Computed values

1. Al2AsSbO8 [Cmmm]: MN12-SX theoretical smallest direct gap 4.302 eV
2. LiVTe2 [P63/mmc], +2% biaxial strain in the (0001) plane, other dimensions held: MS2 theoretical smallest direct gap 0.416 eV
3. zirconium germanate [C222_1]: DFT-HSE06 theoretical smallest direct gap 6.344 eV
4. SrAsH [R3m], (0001) in-plane biaxial strain of +1.5%: r²SCAN+rVV10 theoretical smallest direct gap 2.015 eV
5. orthorhombic Sb2Se3 [Pnma]: PBEsol+D3 theoretical smallest direct gap 0.870 eV; vs observed: smallest direct gap 1.17 eV (orthorhombic, 298 K)
6. CaTiGe2O7 [C2], +1% biaxial strain in the (001) plane, other dimensions held: DFT-HSE06 theoretical smallest direct gap 4.919 eV, energy relative to the unstrained cell 2.172 meV/atom, mean in-plane stress, positive in tension 3.060 GPa
7. CuAlTe2 [I-42d], -1.6% biaxial strain in the (001) plane: DFT-HSE06 theoretical smallest direct gap 2.292 eV, energy relative to the unstrained cell 3.189 meV/atom, mean in-plane stress, positive in tension -1.167 GPa; vs observed: unstrained CuAlTe2 (chalcopyrite, I-42d): band gap 2.06 eV (300 K)
8. MgCd4S5 [I-4]: B3LYP theoretical smallest direct gap 2.827 eV
9. In3Ga2AlP6 [Pm], [010]–[100] shear strain: +2.25%: PBEsol+D3 theoretical smallest direct gap 1.117 eV
10. C6H12N2O4 [P-1], at 2 GPa: LC-ωPBE theoretical smallest direct gap 10.44 eV
11. AgCuTlInS4 [I-4], lattice parameters set to AgCuTlInSe4 values: B3LYP theoretical smallest direct gap 0.489 eV
12. YAl2N3 [Amm2]: DFT-HSE06 theoretical smallest direct gap 2.327 eV
13. Ba2Sr2P2O [I4/mmm], (001) in-plane biaxial strain of +1%: GW (G₀W₀@r²SCAN) theoretical smallest direct gap 1.524 eV
14. TlGaF6 [R-3]: DD-RSH-CAM theoretical smallest direct gap 8.394 eV
15. mercury(I) sulfate [P2/c], ε_[010] = -0.8%, uniaxial: HSE06@PBE theoretical smallest direct gap 4.072 eV
16. C3H9ISn [P2_1/m]: SG4 theoretical smallest direct gap 3.691 eV
17. sodium lanthanum titanate [P4/mmm], (100) in-plane biaxial strain of -2%: DFT-r2SCAN theoretical smallest direct gap 2.652 eV
18. α-tin monoxide, ε_[110] = -1.2%, uniaxial: rVV10 theoretical smallest direct gap 2.035 eV; vs observed: unstrained SnO (P4/nmm): smallest direct gap 2.27 eV
19. TiFeIrIn [F-43m]: DFT-HSE06 theoretical smallest direct gap 1.102 eV, shear modulus (Hill average) 118.7 GPa, Young's modulus (Hill average) 299.4 GPa, elastic constant C11 333.9 GPa, elastic constant C12 146.7 GPa, elastic constant C44 139.0 GPa
20. ScGa2AlN4 [Pm], +6.75% shear strain between [100] and [010]: r²SCAN0 theoretical smallest direct gap 4.836 eV
21. sodium aurate(100) surface [Cmcm], 5.4 Å thick: r²SCAN+D4 theoretical smallest direct gap 1.188 eV
22. Ga2Al3N5 [Imm2], at 5 GPa: DFT-r2SCAN theoretical smallest direct gap 3.797 eV; vs observed: Ga2Al3N5 (alloy, P63mc): band gap 5.0 eV (film, 10 K, band-edge photoluminescence peak)
23. CdBiO2I [I4mm]: DFT-PBEsol theoretical smallest direct gap 1.851 eV; vs observed: CdBiO2I (alloy, I4/mmm): band gap 2.52 eV (nanostructure, optical absorption edge)
24. FrNa2SbS4(100) surface [I-42m], 7.3 Å thick: DFT-HSE06 theoretical smallest direct gap 3.381 eV